Calculated properties

| crystal | space group | system | theory | remark | result | experimental value |
|---|---|---|---|---|---|---|
| KNbO2 | #166 | - | r²SCAN+rVV10 | - | magnetization M 0.0 μB/atom | - |
| CsV3O6(SeO3)(TeO3) | P63 | - | r²SCAN | - | heat of formation -2.0 eV atom⁻¹ | - |
| beta-TaNO | P21/c | (001) surface, 5.2 Å film | GGA-PBE | - | computed energy band gap 1.9 eV | bulk TaNO (P21/c): band gap 2.5 eV |
| CdMnTe2 | #149 | - | LDA | not the ground state | N(E) within ~0.4 eV of E_F 0.485 states/eV per atom; DOS spin polarization near E_F -7.20 %; max. atomic spin moment m_s 4.048 Bohr magnetons | - |
| AgAuS | #70 | - | HSE | - | computed E_g (direct) 1.65 eV | - |
| Ca2AgAl3 | R-3m | - | r²SCAN | - | cell volume per atom 21 Å³/atom | - |
| LiSr2SbO | P4/mmm | - | G0W0@r²SCAN (with r²SCAN's spin-orbit coupling added) | - | computed direct QP gap (G₀W₀+SOC) 1.00 eV; computed ΔE_g (direct minus fundamental, SOC-corrected G0W0) 0.00 eV | - |
| mercury impurity in a 900-nanometer Ga19In17N36 film doped to a level of 1 × 10¹⁷ per cubic centimeter | - | - | HSE06 with charge correction, band edges from PBE+U corrected to HSE06 | - | level position in the gap, E_t − E_VBM 0.7621 eV | - |
| Zr5Co3Ni | #107 | - | r²SCAN | - | mass per unit volume 7.40 g/cm³; decomposition energy ΔE_d (compound minus competing phases) 36 meV atom⁻¹; E_coh per atom 5.53 eV atom⁻¹; total density of states (TDOS) at E_F 0.70 per eV per atom | - |
| trigonal BaSi2 | P-3m1 | - | r²SCAN | - | cell volume per atom 26 Å³/atom | volume 25.20 Å³/atom (diffraction) |
| Na5CuPoO2 | #123 | - | r²SCAN | - | mass per unit volume 3.69 g/cm³; decomposition energy ΔE_d (compound minus competing phases) -12 meV atom⁻¹; E_coh per atom 3.07 eV atom⁻¹ | - |
| LiCu2Al | #225 | - | PET-OMAD-S (machine-learned potential) | - | cell volume per atom 12 Å³/atom | - |
| VAlO3 | #155 | biaxially strained by +1% in the (0001) plane | AM05 | - | computed energy band gap 0.0 eV | - |
| ZrTi3Sb4 | P-3m1 | - | r²SCAN | - | cell volume per atom 23 Å³/atom | - |
| NiAg2Al | F-43m | - | EAM (force field) | - | lowest zone-center optical phonon frequency (negative if imaginary) 126.6 1/cm | - |
| HfAuAl | #216 | - | r²SCAN | - | mass per unit volume 10.95 g/cm³; decomposition energy ΔE_d (compound minus competing phases) 20 meV atom⁻¹; E_coh per atom 5.06 eV atom⁻¹ | - |
| ZrOs | #221 | - | GGA-PBEsol | - | mass per unit volume 13.65 g/cm³; mean nearest-neighbour (NN) spacing 2.812 Å; lattice parameter along the a axis 3.247 Å; average nearest-neighbor distance at the 8-coordinate Zr site 2.812 Å | a = 3.263 Å (diffraction) |
| LiOH·H2O | C2/m | - | optB86b-vdW | - | mass per unit volume 1.53 g/cm³; decomposition energy ΔE_d (compound minus competing phases) -23 meV atom⁻¹ | density 1510 kg/m³ (monoclinic, 298 K) |
| B2 AuZn | #221 | 10 GPa | GGA-PBEsol | - | intrinsic resistivity at 300 K 6 μΩ·cm | AuZn (Pm-3m) at ambient pressure: resistivity 7.9 μΩ cm (298 K) |
| RuMo2Se4 | #2 | - | r²SCAN, averaged at 300 K | - | avg. m_h* 1.01 m_e | - |
| MgZnO2 | #115 | biaxially strained by +1.6% in the (100) plane | GGA-PBEsol | - | cell volume per atom 12 Å³/atom | - |
| MgMn2H | #119 | - | r²SCAN | - | largest local moment 3.16 Bohr magnetons; magnetisation μ_0M 1.63 T; absolute DOS spin polarization at E_F 26 %; magnetic energy difference ΔE = E_other − E_FM (lowest-energy other order) 12 meV per magnetic atom | - |
| CsK(ClO4)2 | #166 | - | HSE | - | computed energy band gap 7.8 eV | - |
| FeOCl-type ZrNBr | - | - | DD-r²SCANH with spin-orbit coupling | - | excess of the smallest direct bandgap over the fundamental bandgap at the DD-r2SCANH level 0.00 eV | - |
| Y2C | #166 | biaxially strained by -3% in the (0001) plane | GGA-PBE | - | N(E) within ~0.2 eV of E_F 0.836 states/eV per atom; Fermi velocity averaged over the Fermi surface 2.438 10⁵ m/s; E_strain 25.67 meV atom⁻¹; mean biaxial stress (tension positive) -6.054 GPa | - |
| Nd4Ti4O9Se5 | #38 | - | r²SCAN | - | heat of formation -2.9 eV atom⁻¹ | - |
| CsAgSiCl6 | #2 | - | r²SCAN+rVV10 | - | magnetization M 0.0 μB/atom | - |
| K2NbOBr5 | P2 | no spin | r²SCAN+rVV10 | - | mass per unit volume 3.43 g/cm³; E_coh per atom 3.81 eV atom⁻¹ | - |
| 3R-ZrCl2 | R3m | - | r²SCAN, without spin-orbit coupling | - | electron band mass 0.78 m_e | - |
| rhombohedral KNbO3 | R3m | -1.5% biaxial strain in the (0001) plane | LAK | - | E_strain 6.045 meV atom⁻¹; mean biaxial stress (tension positive) -4.386 GPa | - |
| zinc-blende GaN | F-43m | - | PET-OMAD-S (machine-learned potential) | - | isotropic Poisson ratio (VRH) 0.265; longitudinal wave velocity of the polycrystalline aggregate 7.156 km/s; speed of sound (shear waves, polycrystal) 4.046 km/s; Debye temperature from elastic constants 595.6 K | GaN (P63mc): longitudinal speed of sound 7.799 km/s (single crystal, average of measured single-crystal elastic constants), transverse speed of sound 4.44 km/s (from the single-crystal elastic constants), Debye temperature 608 K; GaN (wurtzite, P63mc): Poisson's ratio 0.23 |
| Y2TeI4 | #11 | - | r²SCAN+D4 | - | cell volume per atom 39 Å³/atom | - |